Calculated properties

## C9H9NO3S [P-1]
r2SCAN+rVV10 results
hole effective mass mh* at 14° to the [011] axis: 9.7 m0
hole mass 8° off the bc-plane normal: 13 m0
hole effective mass mh* at 14° to the [01−1] axis: 16 m0

## Ca2IrNiO6 [C2/m]
r2SCAN+U results
hole effective mass at 11° from the normal to the ab plane: 1.2 m0
b-axis hole mass mh,b: 2.5 m0
effective mass of holes at 11° to the a-axis: 6.0 m0

## BN3Sr3 [P4/mmm]
DFT-r2SCAN results
mh* (ab plane): 0.56 m0

## Mg4Mo3O12 [Pnma]
r2SCAN+U results
a-axis hole mass mh,a: 5.4 m0

## C10H8Br2CuN2 [C2/c]
r2SCAN+rVV10 results
hole effective mass mh* at 24° to the [101] axis: 2.3 m0
b-axis hole mass mh,b: 9.0 m0
hole effective mass mh* at 19° to the [10−1] axis: 41 m0

## As2CuO7Sr [P21/c]
DFT-r2SCAN results
effective mass of holes at 3° to the a-axis: 3.5 m0
hole effective mass at 3° from the normal to the ab plane: 29 m0

## AsSSe [C2/m]
r2SCAN+rVV10 results
b-axis hole mass mh,b: 0.36 m0
hole effective mass at 11° from the normal to the ab plane: 0.45 m0
effective mass of holes at 11° to the a-axis: 2.8 m0

## lanthanum indium oxide [P63cm]
DFT-r2SCAN results
mh* (ab plane): 6.8 m0
hole effective mass along the c axis: 2.8 m0

## Fe2RaSe3 [Pm]
r2SCAN+rVV10 results
hole effective mass along the c axis: 1.3 m0
b-axis hole mass mh,b: 7.4 m0
mh* (⊥ bc plane): 9.6 m0

## CeRbS2 [R-3m]
r2SCAN+rVV10 results
mh* (ab plane): 23 m0

## C12H9Br2IN2Zn [P-1]
r2SCAN+rVV10 results
a-axis hole mass mh,a: 2.9 m0
hole effective mass at 21° from the normal to the ab plane: 36 m0

## CrCmTeO6 [P-31c]
r2SCAN+U results
mh* (ab plane): 7.5 m0
hole effective mass along the c axis: 8.2 m0

## CsNaO4Os [I-4]
DFT-r2SCAN results
mh* (ab plane): 22 m0

## bismuth triselenide [C2/m]
r2SCAN+rVV10 results
effective mass of holes at 11° to the c-axis: 0.76 m0
b-axis hole mass mh,b: 0.84 m0
hole mass 11° off the bc-plane normal: 1.1 m0
experiment: Bi2Se3 (R-3m): hole mass = 0.24 m_e (in the basal plane, magneto-transport)

## La2YRhO6 [P21/c]
DFT-r2SCAN results
hole effective mass at 5° from the normal to the ab plane: 3.6 m0
b-axis hole mass mh,b: 3.7 m0
effective mass of holes at 5° to the a-axis: 4.6 m0

## Ce2CuRbS4 [Cmcm]
r2SCAN+rVV10 results
a-axis hole mass mh,a: 24 m0

## KO4PbV [Pnma]
DFT-r2SCAN results
b-axis hole mass mh,b: 0.91 m0
a-axis hole mass mh,a: 1.9 m0

## BeCs4H6 [Cm]
r2SCAN+rVV10 results
b-axis hole mass mh,b: 2.1 m0
effective mass of holes at 13° to the c-axis: 10 m0
hole mass 13° off the bc-plane normal: 32 m0

## tungsten sulfide tetrachloride [P-1]
r2SCAN+U+rVV10 results
hole mass 19° off the bc-plane normal: 2.8 m0
effective mass of holes at 19° to the c-axis: 6.4 m0
hole effective mass at 11° from the b axis: 11 m0

## Sr3Os2O10 [C2/m]
DFT-r2SCAN results
hole mass 11° off the bc-plane normal: 1.0 m0
effective mass of holes at 11° to the c-axis: 5.8 m0
b-axis hole mass mh,b: 33 m0

## CrGd2O7Sb [Imma]
r2SCAN+U results
a-axis hole mass mh,a: 1.3 m0
hole effective mass along the c axis: 1.7 m0
b-axis hole mass mh,b: 2.7 m0

## Na6Fe2(CO3)4(SO4) [Fddd]
r2SCAN+U results
hole effective mass along the c axis: 17 m0
b-axis hole mass mh,b: 18 m0

## Ca4Fe3O24Si8Zn [P2]
r2SCAN+U results
a-axis hole mass mh,a: 5.9 m0

## MoNa4O8Sc3 [R-3m]
r2SCAN+U results
mh* (ab plane): 2.3 m0
hole effective mass along the c axis: 5.0 m0